When Al as a dilute alloying solute in hexagonal palladium monotelluride is calculated with DFT-r2SCAN (remark: it replaces Te), the solution energy at the solubility limit is 0.70 eV and the volume change ΔV is -8.9 Å³ per solute atom.

When pyrite-type osmium diselenide is calculated with DFT-r2SCAN, the average on-site harmonic force constant for osmium is 313 N/m and the average on-site harmonic force constant for selenium is 233 N/m.

We ran DFT-r2SCAN on NaSi₆ (space group Cmcm) and found that its volume per atom is 19.0 Å3/atom.

When Cu3(PO4)2 (space group P-1) is calculated with DFT-r2SCAN, the average phonon frequency of the Cu atoms is 196 cm^-1, the average phonon frequency of the P atoms is 626 cm^-1 and the average phonon frequency of the O atoms is 522 cm^-1.

When CdH₂F₄ (space group Fddd) is calculated with G₀W₀@r2SCAN, the calculated Eg (G0W0) is 9.30 eV.

When CrNbP (space group Pnma) is calculated with r2SCAN + SOC, the magnetocrystalline anisotropy constant is 0.12 MJ/m³, the magneto-crystalline anisotropy energy E_MCA is 0.031 meV per magnetic atom, the anisotropy field Ba is 0.58 T, the magnetic hardness parameter is 0.74, the theoretical (BH)_max is 56 kJ/m³ and the spin magnetization is 0.53 T.

When amorphous As46Ge20Se34 is calculated with r2SCAN+rVV10 (remark: a learned potential made the glass; this method failed its lab check; its conductivities tend to be low), the thermal conductivity at 300 K from Allen-Feldman theory is 0.160 W/m·K and the coefficient of thermal diffusivity at 300 K is 0.112 mm²/s.

We ran DFT-r2SCAN on CrNb₃C₃ (space group R3m) and found that its volume per atom is 11.6 Å3/atom.

We ran DFT-r2SCAN on Cu₄PdSr₂Si₃ (space group P4̄m2) and found that its plasma frequency ωp is 4.70 eV, its rms Fermi velocity ⟨v_F²⟩^(1/2) is 6.04 ×10⁵ m/s, its product of resistivity and mean free path is 14.0 ×10⁻¹⁶ Ω m², its minimum plasma energy ħω_p is 2.67 eV, its largest intraband plasma frequency is 5.44 eV and its ρ0λ along the best axis is 10.6 ×10⁻¹⁶ Ω m².

When P-6m2 TaN(10-11) on Cmcm YGe(010) is calculated with r2SCAN+rVV10, the work of separation is 3.54 J/m^2, the shortest distance across the interface is 2.56 Å and the contact potential difference V_CPD is 0.0538 eV.

We ran a hybrid's calculation of manganese's light (HSE06 ΔSCF on r2SCAN+U's structure, scaled to measurement) on CaZn2F6 (space group P-31m) and found that its Mn²⁺ photoluminescence (PL) energy is 2.065 eV.

When Pt₃Rh on a-SiO₂ is calculated with r2SCAN with HSE06 band edges (remark: a learned potential made the glass; doubtful), the p-type Schottky barrier height is 4.071 eV.

When Ru₂ScZr₂Mg (space group P4mm) is calculated with vdW-DF, the N(E) within ~0.4 eV of EF is 0.687 states/eV per atom.

We ran r2SCAN+rVV10 on Ti₂Te₃Se (space group Pm) and found that its ΔEf is -0.95 eV per atom.

We ran DFT-PBEsol on Ru substituting for Rh (site 1 of 4) in ZnRh₉Mg₂ (space group P4/mmm) (1 in every 36 substituted) and found that its N(E) within ~0.4 eV of EF is 1.140 states/eV per atom.

We ran r2SCAN+rVV10 on Li₂Rb₂GeS₄ (space group C2/c) and found that its ΔEf is -1.27 eV per atom.

We ran r2SCAN+rVV10 on a hexagonal Ti₂AlC(0001)/rhombohedral KErTe₂(101̄4) stack (remark: this method failed a lab check: work of separation) and found that its work of separation is 1.57 J/m^2.

We ran r2SCAN+rVV10 shifted to the HSE06 gap on KHSe₃ (space group P1̄) and found that its static refractive index n(0) is 2.47, its high-frequency dielectric constant is 6.08, its refractive index at 589 nm is 2.92, its long-wavelength birefringence is 1.155, its Δn(589 nm) is 1.903 and its photon energy at which the direct absorption coefficient reaches 1 μm⁻¹ is 2.04 eV.

We ran r2SCAN+U on Sr₆ScCrB₆O₁₈ (space group R3̄) and found that its C11 is 152 GPa, its C12 is 53.7 GPa, its C13 is 63.7 GPa, its C33 is 220 GPa, its C44 is 54.0 GPa and its C14 is 0.7 GPa.

When AgPt₂Mg₈ (space group Imm2) is calculated with DFT-r2SCAN, the dNN(Mg–Pt) is 2.65 Å and the dNN(Mg–Ag) is 2.76 Å.

When YLa₃Sr₃Te₈ (space group R3̄m) is calculated with r2SCAN+rVV10 (remark: metallic, and in good metals electrons carry most of the heat), the Pugh's ratio B/G is 1.77, the speed of longitudinal sound waves is 3.63 km/s, the transverse speed of sound is 2.06 km/s, the average sound velocity is 2.29 km/s, the Debye temperature (ΘD) is 205 K and the minimum lattice contribution to the thermal conductivity is 0.39 W/m·K.

When Zn on Al's site next to a vacancy of O in α-Al2O3 (space group R-3c) is calculated with DFT-HSE06, the Eb (Zn_Al⁰ + V_O⁺² -> (Zn_Al–V_O)⁺², energy released on pairing) is 0.80 eV, the Eb (Zn_Al⁻¹ + V_O⁺² -> (Zn_Al–V_O)⁺¹, energy released on pairing) is 1.57 eV, the Eb (Zn_Al⁻¹ + V_O⁺¹ -> (Zn_Al–V_O)⁰, energy released on pairing) is 1.24 eV and the Eb (Zn_Al⁻¹ + V_O⁰ -> (Zn_Al–V_O)⁻¹, energy released on pairing) is 1.32 eV.

When K3TeF (space group Pm-3m) is calculated with r2SCAN+rVV10, the average Bader volume of K is 21.2 Å^3, the average Bader volume of Te is 61.4 Å^3 and the average Bader volume of F is 16.5 Å^3.

When GaAuPtMg₂ (space group C2/c) is calculated with DFT-HSE06, the volume per atom is 18.2 Å3/atom.

When a neutral Si-on-Ni antisite (site 3 of 3) in InNi₄Ca₂Si₃ (space group P4̄m2) (30-site supercell) is calculated with TASK, the N(E) within ~0.4 eV of EF is 0.464 states/eV per atom.

We ran DFT-r2SCAN on AlOsFeTa (space group F4̄3m) and found that its Ta 5d PDOS per atom integrated over occupied states is 3.9, its centre of gravity of the occupied Ta 5d states with respect to the top of the valence band is -3.40 eV, its Fe 3d PDOS per atom integrated over occupied states is 7.0, its centre of gravity of the occupied Fe 3d states with respect to the top of the valence band is -1.67 eV, its Os 5d PDOS per atom integrated over occupied states is 7.1 and its centre of gravity of the occupied Os 5d states with respect to the top of the valence band is -3.20 eV.

We ran DFT-r2SCAN on Pd₃NbMg₂ (space group P4/mmm) and found that its plasma frequency ωp is 5.04 eV, its rms Fermi velocity ⟨v_F²⟩^(1/2) is 6.27 ×10⁵ m/s, its product of resistivity and mean free path is 12.9 ×10⁻¹⁶ Ω m², its minimum plasma energy ħω_p is 4.91 eV, its largest intraband plasma frequency is 5.28 eV and its ρ0λ along the best axis is 12.8 ×10⁻¹⁶ Ω m².

We ran DFT-r2SCAN on ReTeS (space group F4̄3m) (remark: signs depend on the cell's orientation) and found that its piezoelectric stress coefficient e14 is -0.07 C m⁻².

When C₆H₂KN₃O₇ (space group P2₁/m) is calculated with r2SCAN+rVV10, the C11 is 26.5 GPa, the C12 is 18.3 GPa, the C13 is 23.4 GPa, the C22 is 66.9 GPa, the C23 is 10.6 GPa and the C33 is 32.6 GPa.

When Al₅As₄Sb (space group Imm2) (under biaxial strain of +3.6% in the (001) plane) is calculated with DFT-HSE06, the maximum first-shell Al–neighbour separation r_max is 2.678 Å and the out-of-plane strain normal to (001) is -3.545 %.

When Nb₃Mg₅N₈ (space group R3̄m) is calculated with DFT-r2SCAN, the imaginary dielectric function ε2 (interband only) at 3 eV is 5.4 and the imaginary dielectric function ε2 (interband only) at 5 eV is 3.8.

We ran r2SCAN+U on K2NiPd3F12 (space group P1) and found that its net magnetization is 0.00 μB/atom.